compound, space group, system, theory, remark, result, observed
LiYCu2P2, "P-3m1, No. 164", electron carriers, r2SCAN with spin–orbit coupling, "The undoped crystal's own electrons and holes change the coefficient by 10 μV/K or more up to 10²⁰ per cm³ at 300 K, up to 10²¹ at 600 K and up to 10²¹ at 900 K, and the second set's often at heavier doping and lower temperature too. Those values hang on the overlap, and on giving electrons and holes the same relaxation time. r2SCAN can close a real gap. HSE06 gives these bands no gap", maximum PF/τ at 300 K 1.4 ×10¹⁰ W/(m K² s); maximum PF/τ at 600 K 5.5 ×10¹⁰ W/(m K² s); maximum PF/τ at 900 K 12 ×10¹⁰ W/(m K² s), -
MgSnH6, "P312, No. 149", -, DFT (PBEsol), doubtful, mh* (harmonic average over directions) 0.792 m0, -
CuMgBr4, "C2/m, No. 12", -, r2SCAN+rVV10, -, energy above hull (E_hull) 40 meV per atom; crystal binding energy relative to isolated atoms 3.00 eV/atom; crystal density 4.49 g/cm^3, -
CaSnSeS, "Pmm2, No. 25", electron carriers, r2SCAN with spin–orbit coupling, "The undoped crystal's own electrons and holes change the coefficient by 10 μV/K or more up to 10¹⁸ per cm³ at 300 K, up to 10¹⁹ at 600 K and up to 10¹⁹ at 900 K, and the second set's often at heavier doping and lower temperature too. Those values, of which some even have their sign reversed, hang on the gap, and on giving electrons and holes the same relaxation time. r2SCAN usually makes a gap too narrow. HSE06 gives these bands a gap of 0.13 eV", maximum PF/τ at 300 K 4.8 ×10¹⁰ W/(m K² s); maximum PF/τ at 600 K 21 ×10¹⁰ W/(m K² s); maximum PF/τ at 900 K 48 ×10¹⁰ W/(m K² s), -
BaCN2, R-3m, -, G0W0+BSE, -, optical gap (lowest bright exciton) 4.949 eV; refractive index at 589 nm including excitonic effects 1.877, -
PdGeTe4, P2/m, -, "r2SCAN, intrinsic part, bands filled at 300 K", -, SHC for spin along the spin-current direction (r2SCAN) 136 ħ/e S/cm; r2SCAN SHC 55 ħ/e S/cm, -
CaY2IrO6, "P2_1/c, No. 14", -, DFT (r2SCAN), -, stiffness matrix element C46 -6.7 GPa, -
Li3TaSe2Te2, "Cmm2, No. 35", -, DFT (r2SCAN), -, unit cell dimension a 8.789 Å; b-axis lattice constant 9.458 Å; c-axis lattice parameter 6.446 Å; crystal density 3.812 g/cm^3; mean nearest-neighbor separation 2.530 Å; shortest Li–neighbor distance in the first coordination shell 2.594 Å, -
Ti9Pt2C8, "R-3m, No. 166", (0001) slab, DFT (r2SCAN), -, work function 4.20 eV, -
Cu3Cr4(PO4)6, "P-1, No. 2", "(01-1) slab, outermost layer O, subsurface a half layer of O, Cu and PO2, from the bulk band edges", r2SCAN+U, -, surface ionization potential 6.82 eV, -
dilithium peroxide, "P4_2/mnm, No. 136", "+1.6% strain along the [100] axis, no transverse cell relaxation", DFT (r2SCAN), -, strain energy 0.394 meV per atom; longitudinal stress in uniaxial tension (+) or compression (−) 0.837 GPa, -
Sr2Mg3O5, "Immm, No. 71", -, SevenNet-l3i5+D3(BJ) (machine-learned potential), -, lowest ω_opt(Γ) (< 0 if imaginary) -28.73 cm^-1, -
V(SO4)2Cl, C2/m, -, r2SCAN+rVV10 shifted to the HSE06 gap, -, calculated E_onset − Eg 0.52 eV; direct absorption onset at α = 10 μm⁻¹ 2.84 eV; 589 nm absorption coefficient due to k-conserving transitions 4.2 per μm; theoretical maximum power conversion efficiency of a 0.5 μm thick solar cell from direct absorption 14.7 %, -
RbZn4As2P, P4/mmm, -, DFT (r2SCAN), -, 4p orbital population per Rb atom (occupied states) 6.0; occupied Rb 4p band center relative to the valence band maximum -11.93 eV; 3d orbital population per Zn atom (occupied states) 10; occupied Zn 3d band center relative to the valence band maximum -7.47 eV; 4s orbital population per As atom (occupied states) 1.8; occupied As 4s band center relative to the valence band maximum -10.58 eV, -
Pd3Cu2Ag, "P4/mmm, No. 123", -, DFT (r2SCAN), -, ħω_p 6.1 eV; rms Fermi velocity √⟨v_F²⟩ 0.67 ×10⁶ m/s; Allen–Dynes logarithmically averaged phonon energy 9.6 meV; ħω̄_2 14 meV; λ⟨ω²⟩ 32 meV²; λ-weighted median phonon energy 12 meV, -
RuRh, "P-6m2, No. 187", -, DFT (PBEsol), -, resistivity–mean free path product in the basal plane 4.699 10⁻¹⁶ Ω m²; ρ × λ parallel to the c axis 5.135 10⁻¹⁶ Ω m², -
NaCdAs, Pnma, -, r2SCAN with spin–orbit coupling, "The undoped crystal's own electrons and holes change the coefficient by 10 μV/K or more up to 10¹⁹ per cm³ at 300 K, up to 10¹⁹ at 600 K and up to 10²⁰ at 900 K, and the second set's often at heavier doping and lower temperature too. Those values, of which some even have their sign reversed, hang on the gap, and on giving electrons and holes the same relaxation time. r2SCAN can close a real gap. HSE06 gives these bands a gap of 0.14 eV", intrinsic σ/τ along c at 600 K 1.0 ×10¹⁸ per Ω m s; intrinsic σ/τ along c at 900 K 2.2 ×10¹⁸ per Ω m s, -
Ba2Pt3ZnSn4, "P-4m2, No. 115", -, DFT (r2SCAN), -, 5s orbital population per Sn atom (occupied states) 1.6; EF-referenced center of mass of the occupied Sn 5s partial DOS -7.47 eV; 5p orbital population per Sn atom (occupied states) 3.1; EF-referenced center of mass of the occupied Sn 5p partial DOS -2.88 eV, -
LaPdZnPb2, "I-4m2, No. 119", -, r2SCAN+SOC, -, heat of formation -0.45 eV/atom, -
Ti2NbCo3, "Imma, No. 74", -, DFT (r2SCAN), -, heat of formation -0.30 eV/atom, -
cubic perovskite RbPaO3, -, temperature: 300, "Boltzmann equation in PET-MAD, on a structure that the potential relaxed and DFT didn't", -, "MLIP-BTE ⟨κ_lat⟩ at 300 K 3.99 W/m·K; lattice thermal conductivity along the most conductive direction at 300 K from the Boltzmann transport equation with a machine-learned potential 3.99 W/m·K; lowest directional lattice thermal conductivity at 300 K from the Boltzmann transport equation with a machine-learning interatomic potential 3.99 W/m·K; lattice thermal conductivity anisotropy ratio κ_max/κ_min at 300 K (BTE, machine-learned potential) 1.00; isotopically pure mean κL at 300 K (MLIP, BTE) 3.99 W/m·K; avg. phonon linewidth/frequency (300 K, BTE, ML potential) 5.92 %", -
rubidium phosphinate, "Pnma, No. 62", "native hydrogen interstitial (H_i), atomic chemical potentials pinned by the products of host decomposition", r2SCAN with HSE06 band edges, -, formation energy for EF in the middle of the band gap 0.84 eV, -
Sr2Co2P2N, "C2/m, No. 12", -, DFT (r2SCAN), -, atomic volume 17.4 A^3/atom, -
cubic potassium tantalum oxide, -, -, LAK, -, atomic volume 12.9 A^3/atom, "volume = 12.69 Å³/atom (298 K, diffraction)"
3R-MoSeS, R3m, -, r2SCAN+rVV10, -, Mo phonon band center 239 cm^-1; Se phonon band center 194 cm^-1; S phonon band center 313 cm^-1, -
NiPd3S4, P42/m, -, r2SCAN shifted to the HSE06 gap, -, calculated E_onset − Eg 0.36 eV; direct absorption onset at α = 10 μm⁻¹ 1.77 eV; 589 nm absorption coefficient due to k-conserving transitions 30 per μm; theoretical maximum power conversion efficiency of a 0.5 μm thick solar cell from direct absorption 22.3 %, -
NaTlYCl5, "C2/c, No. 15", -, r2SCAN+rVV10, -, zz component of the Y electric-field-gradient tensor in its principal axis system 4.76 ×10²¹ V/m²; Y quadrupolar asymmetry parameter ηQ 0.61, -
Cd4Al6O12S, I-43m, -, DFT (r2SCAN), -, valence-band separation Ev1 − Ev2 0.00 eV, -
ScV3O9, C2/c, "(10-1) surface, ending in half a plane of O over VO, O and O, from the bulk band edges", DFT (r2SCAN), -, surface electron affinity 6.45 eV, -
In2SnBi2, C2/m, "(113) surface, ending in SnBi over In", r2SCAN+rVV10, -, surface formation energy 0.46 J/m², -
non-crystalline Si0.65B0.35O0.482N0.895, -, -, r2SCAN+rVV10, a learned potential made the glass, high-frequency relative permittivity (ε∞) 3.28; static dielectric constant (electronic + ionic) 6.07, -
ScMgRh, Pnma, -, DFT (r2SCAN), -, ⟨q_Bader⟩(Sc) 1.52 e; ⟨q_Bader⟩(Mg) 1.45 e; ⟨q_Bader⟩(Rh) -2.97 e, -